[DFT-r2SCAN] MnMg6S8 (Fm-3m) (remark: without LO-TO splitting): highest zone-center phonon frequency = 373 cm⁻¹
[PBE0+SOC] GaBiF6 (R-3), under biaxial strain of -0.5% in the (11-20) plane (remark: without LO-TO splitting): highest zone-center phonon frequency = 602 cm⁻¹
[r2SCAN+U] GaNi2O4 (Fd-3m) (remark: without LO-TO splitting): highest zone-center phonon frequency = 689 cm⁻¹
[r2SCAN+rVV10] RhSeF (P3m1) (remark: without LO-TO splitting): highest zone-center phonon frequency = 352 cm⁻¹
[DFT-PBEsol] K4FrBr5 (Immm) (remark: without LO-TO splitting): highest zone-center phonon frequency = 138 cm⁻¹
[DFT-HSE06] SnAuSb2 (Cmmm) (remark: without LO-TO splitting): highest zone-center phonon frequency = 136 cm⁻¹
[PET-OMat-S (machine-learned potential)] Sc3PtZn2 (P-3m1) (remark: without LO-TO splitting): highest zone-center phonon frequency = 236 cm⁻¹
[GFN1-xTB (tight binding)] C (R-3m), +1.2% shear strain between [1-100] and [0001] (remark: doubtful: the k-mesh, or the interpolation on it, may be too coarse; without LO-TO splitting): highest zone-center phonon frequency = 1516 cm⁻¹ [lab value: unstrained C (diamond, Fd-3m): highest zone-centre phonon = 1332 cm⁻¹ (single crystal, T2g, Raman)]
[DFT-HSE06] Zn2TiSi (P4/mmm), under biaxial strain of +2% in the (001) plane (remark: without LO-TO splitting): highest zone-center phonon frequency = 302 cm⁻¹
[DFT-PBEsol] K3HCl2 (P-3m1), uniaxial strain ε = -0.75% along [11-20] (remark: without LO-TO splitting): highest zone-center phonon frequency = 615 cm⁻¹
[DFT-r2SCAN] Sr7SnB6O18 (R-3) (remark: without LO-TO splitting): highest zone-center phonon frequency = 1350 cm⁻¹
[PET-OMat-S (machine-learned potential)] NbTa3Zr2N2 (P4mm) (remark: without LO-TO splitting): highest zone-center phonon frequency = 546 cm⁻¹
[PET-OMat-S (machine-learned potential)] Rh3IrZr2 (R-3m) (remark: without LO-TO splitting): highest zone-center phonon frequency = 298 cm⁻¹
[DFT-PBEsol] RhKS2 (R-3m) (remark: without LO-TO splitting): highest zone-center phonon frequency = 324 cm⁻¹
[DFT-r2SCAN] wurtzite-derived ZnSiN2, +1% biaxial strain parallel to (001), zero out-of-plane strain (remark: without LO-TO splitting): highest zone-center phonon frequency = 931 cm⁻¹
[DFT-PBEsol] CdCaOS (P6_3mc) (remark: without LO-TO splitting): highest zone-center phonon frequency = 541 cm⁻¹
[r2SCAN+rVV10] C16H16CdN6O8 (P-1) (remark: without LO-TO splitting): highest zone-center phonon frequency = 3197 cm⁻¹
[DFT-r2SCAN] C3NH5Br, isolated sheet (remark: without LO-TO splitting): highest zone-center phonon frequency = 3193 cm⁻¹
[PBEsol+D3] H (Pa-3), at 1 GPa (remark: without LO-TO splitting): highest zone-center phonon frequency = 4067 cm⁻¹ [lab value: H2 (P63/mmc) at ambient pressure: highest zone-centre phonon = 4150 cm⁻¹ (coherent Raman spectroscopy of the Q1(0) vibron)]
[PET-OMAD-S (machine-learned potential)] Zr6SiSb2 (P-62m) (remark: without LO-TO splitting): highest zone-center phonon frequency = 417 cm⁻¹
[DFT-PBEsol] Ge3Se4O2 (P1), under biaxial strain of -1.2% in the (010) plane (remark: without LO-TO splitting): highest zone-center phonon frequency = 755 cm⁻¹
[DFT-r2SCAN] Mo2VTiO6 (R3), under biaxial strain of +2.4% in the (0001) plane (remark: doubtful: the cells may be in different spin or electronic states, so their differences needn't come from the stated change; without LO-TO splitting): highest zone-center phonon frequency = 584 cm⁻¹
[DFT-r2SCAN] tetragonal spinel NbZnLiO4 (P4_322) (remark: without LO-TO splitting): highest zone-center phonon frequency = 810 cm⁻¹ [lab value: highest zone-centre phonon = 816.1 cm⁻¹ (powder, Raman at room temperature)]
[DFT-HSE06] Hf3C2F (P-3m1) (remark: without LO-TO splitting): highest zone-center phonon frequency = 640 cm⁻¹
[DFT-PBEsol] FrKF2 (R-3m), -2.4% biaxial strain in the (0001) plane (remark: without LO-TO splitting): highest zone-center phonon frequency = 250 cm⁻¹
[DFT-HSE06] Ca2PF (Pmmn), +3% biaxial strain in the (001) plane (remark: without LO-TO splitting): highest zone-center phonon frequency = 325 cm⁻¹
[DFT-r2SCAN] Ti2Ba3S7 (I4/mmm) (remark: has imaginary modes; without LO-TO splitting): highest zone-center phonon frequency = 330 cm⁻¹
[DFT-HSE06] AlB2-type ZrB2, under biaxial strain of -0.5% in the (10-10) plane (remark: without LO-TO splitting): highest zone-center phonon frequency = 815 cm⁻¹
[r2SCAN+rVV10] AgYTe2 (P3m1) (remark: without LO-TO splitting): highest zone-center phonon frequency = 177 cm⁻¹
[DFT-r2SCAN] Ga2Sc6O (Fm-3m) (remark: without LO-TO splitting): highest zone-center phonon frequency = 451 cm⁻¹
[DFT-r2SCAN] L12 Pd3Y (Pm-3m) (remark: without LO-TO splitting): highest zone-center phonon frequency = 185 cm⁻¹
[DFT-PBEsol] PdNiPt8 (P4/m), under biaxial strain of -0.8% in the (001) plane (remark: without LO-TO splitting): highest zone-center phonon frequency = 206 cm⁻¹